Q: What does PET-MAD-S 1.6 (machine-learned potential) give for C15 V2Ta?
A: The formation energy is -0.12 eV/atom.

Task: estimate the PBE0 result for KSbF6 in R-3, No. 148.
Answer: formation energy -2.67 eV/atom

Q: What does GW (G0W0 from PBE) give for rock-salt NaBr ((001) biaxial strain, ε = +3%)?
A: The calculated energy gap is 6.41 eV.
In the lab, unstrained NaBr (rock-salt, Fm-3m) shows a band gap of 7.5 eV (approximate).

Task: estimate the B3LYP result for Mg substituting for Na in NaLaO2 in I41/amd (1 in 8).
Answer: calculated largest Eg near the Fermi energy 3.338 eV and calculated ε(lowest unoccupied) − ε(highest occupied) 0.000 eV

Q: What does GGA-PBEsol give for Ru2Nb4CN in P-3m1, No. 164 (remark: without LO-TO splitting)?
A: The top zone-centre optical mode is 649 cm-1.

Q: What does GGA-PBEsol give for φ-In2Ag in I4/mcm, No. 140 (pressure: 4 GPa)?
A: The lattice constant a is 6.684 Å, the lattice parameter c is 5.554 Å, the volumetric mass density is 9.034 g cm⁻³, the average nearest-neighbour interatomic distance is 2.849 Å, the shortest In–neighbor distance in the first coordination shell is 2.885 Å and the largest In–ligand distance in the first coordination shell is 3.577 Å.
In experiments on In2Ag (CuAl2 type, I4/mcm) at ambient pressure, a = 6.883, c = 5.615 Å.

Task: estimate the r²SCAN result for Rb2BaBeI6 (rubidium barium beryllium iodide) in Cmc21, No. 36.
Answer: volumetric mass density 3.78 g cm⁻³, signed distance to the hull of all other phases (positive above) 34 meV/atom and cohesive energy 2.99 eV/atom

Task: estimate the r²SCAN result for the Ti-Rh-Al compound TiRhAl2 in P-6m2, No. 187 (remark: without LO-TO splitting).
Answer: top zone-centre optical mode 348 cm-1

Q: What does G0W0 with the Bethe-Salpeter equation (from r2SCAN) give for BeSiO3 in Aem2?
A: The G0W0-BSE energy of the first direct exciton is 8.55 eV and the calculated electron–hole binding energy counted in the optical gap E_opt is 0.98 eV.

Task: estimate the r2SCAN+rVV10 result for Heusler Pd2TiSn in Fm-3m.
Answer: volumetric mass density 9.64 g cm⁻³, cohesive energy 4.95 eV/atom and density of states at the Fermi level 0.57 per eV per atom

Task: estimate the HSE06@PBE result for BaMg2Sb2 (barium magnesium antimonide) in P-3m1, No. 164.
Answer: calculated minimum direct band gap 2.162 eV

Task: estimate the GGA-PBE result for BeCdZnTe3 (beryllium cadmium zinc telluride) in P3m1, No. 156.
Answer: lowest Γ-point phonon frequency excluding acoustic modes (imaginary reported as negative) 32.20 cm-1

Q: What does r²SCAN give for the Ba-Tl-Sn compound BaTlSn4 in P6/mmm, No. 191?
A: The formation energy is -0.29 eV/atom.

Task: estimate the GGA-PBE result for AlGaN2 in P3m1 (1 + 1 superlattice).
Answer: volumetric mass density 4.623 g cm⁻³, average nearest-neighbour interatomic distance 1.922 Å, lattice constant a 3.172 Å, lattice parameter c 5.143 Å, mean separation ⟨d⟩ between gallium and its 4 closest neighbors 1.959 Å and mean separation ⟨d⟩ between aluminum and its 4 closest neighbors 1.917 Å

Task: estimate the r²SCAN result for the Ta-Cu-Zn compound Ta2CuZn3 in R-3m, No. 166.
Answer: formation energy -0.12 eV/atom

Task: estimate the r2SCAN+rVV10 result for CsCl4 in I41/amd.
Answer: volumetric mass density 2.92 g cm⁻³, cohesive energy 2.07 eV/atom and density of states at the Fermi level 0.343 per eV per atom

Task: estimate the r²SCAN result for GdCu2I5 (gadolinium copper iodide) in I4/m, No. 87.
Answer: total magnetic moment per atom 0.00 Bohr magnetons per atom

Task: estimate the r2SCAN+rVV10 result for CuMnF4 (copper manganese fluoride) in C2/m, No. 12.
Answer: volumetric mass density 4.48 g cm⁻³, signed distance to the hull of all other phases (positive above) -17 meV/atom and cohesive energy 4.26 eV/atom

Q: What does r²SCAN give for CaY2C (calcium yttrium carbide) in P63/mmc, No. 194?
A: The volumetric mass density is 3.47 g cm⁻³, the cohesive energy is 4.75 eV/atom and the density of states at the Fermi level is 0.822 per eV per atom.

Q: What does DFT-LDA give for K2AuP (potassium gold phosphide) in Cmcm, No. 63?
A: The volume per atom is 25.7 Å^3/atom.
As measured, it has a volume of 27.90 Å³/atom (diffraction).

Task: estimate the PBE+D3(BJ) result for a sheet of MnReS4 (manganese rhenium sulfide) in P-1, No. 2 (1 ML).
Answer: cleavage energy 0.45 J/m2

Q: What does r²SCAN give for Ta5O7 (tantalum oxide) in I-4m2, No. 119?
A: The volumetric mass density is 11.62 g cm⁻³, the signed distance to the hull of all other phases (positive above) is 81 meV/atom, the cohesive energy is 7.43 eV/atom and the density of states at the Fermi level is 0.17 per eV per atom.

Q: What does r²SCAN give for Sc2Ir6B in Fm-3m?
A: The volume per atom is 14.3 Å^3/atom.

Task: estimate the r²SCAN result for ordered Cs0.5Li0.5Br in I-42d, No. 122.
Answer: total magnetic moment per atom 0.00 Bohr magnetons per atom